Simulation summary

r2SCAN meta-GGA run on Cd4AtI7 [Cm] (remark: doubtful: it includes the strain energy of another functional's geometry) finished: formation energy = -0.87 eV/atom
r2SCAN meta-GGA run on YSi2 [Cmcm], (001) surface finished: work function = 3.13 eV; vs experiment: YSi2 (phase not stated): work function = 3.2 eV (thermionic emission)
r2SCAN meta-GGA run on Ba2C3 [Pnnm] finished: theoretical smallest direct gap = 1.198 eV
r2SCAN meta-GGA run on CaAsSe3 [P1], substitutional chlorine on the selenium site (ClSe) (site 4 of 6), 1 out of 18 (remark: doubtful: the cell, or its vacuum, may be too small for this result) finished: substitution energy = -0.72 eV
MACE-MPA-0 (machine-learned potential) run on PdTa2S4TeSe [Cm] (remark: doubtful: it includes the strain energy of another functional's geometry) finished: formation energy = -0.73 eV/atom
DFT (PBEsol) run on Ba4RhAsBrCl [P2/m] (remark: doubtful) finished: mean electronic relative permittivity = 7.391, long-wavelength refractive index (mean over directions) = 2.719
r2SCAN+U run on Li2NiCr(PO4)2 [P21/m] finished: mean Bader charge (Li) = 0.91 e, mean Bader charge (Ni) = 1.41 e, mean Bader charge (Cr) = 1.56 e, mean Bader charge (P) = 3.86 e, mean Bader charge (O) = -1.56 e
r2SCAN meta-GGA run on Ag3AuO2 [R-3m] finished: energy above hull = 21 meV/atom, cohesive energy = 3.10 eV/atom, density = 8.61 g/cm³, formation energy with spin-orbit coupling = -0.141 eV/atom
r2SCAN meta-GGA run on La2TiRh3P4 [P-4m2] finished: permittivity at 633 nm (ε1) = 9.1, permittivity at 633 nm (ε2) = 18
r2SCAN+D3(BJ) run on Ge2S3Te [Pm] finished: formation energy = -0.20 eV/atom
r2SCAN meta-GGA run on La2Au4SnGe3 [P-4m2] finished: states at the Fermi level = 0.38 per eV per atom
r2SCAN meta-GGA run on TiRhZn6 [P-6m2] finished: nearest neighbours (Zn–Zn) = 2.66 Å, nearest neighbours (Ti–Zn) = 2.67 Å, nearest neighbours (Rh–Zn) = 2.68 Å
r2SCAN meta-GGA run on Fe5As [C2/m] finished: net magnetic moment = 2.25 μB/atom
r2SCAN meta-GGA run on V7Ru6B8 [P6/m] finished: states at the Fermi level = 0.40 per eV per atom
HSE06 with spin–orbit coupling run on GeO (germanous oxide) [Pca21], p-type conduction finished: Seebeck coefficient at 300 K (doping 1e+18 per cm³) = 501 μV/K, Seebeck coefficient at 300 K (doping 1e+19 per cm³) = 305 μV/K, Seebeck coefficient at 300 K (doping 1e+20 per cm³) = 124 μV/K, Seebeck coefficient at 300 K (doping 1e+21 per cm³) = 28 μV/K
DFT-LDA run on Nb3B4 [Immm] finished: volume = 10.1 Å³/atom; vs experiment: volume = 10.97 Å³/atom (diffraction)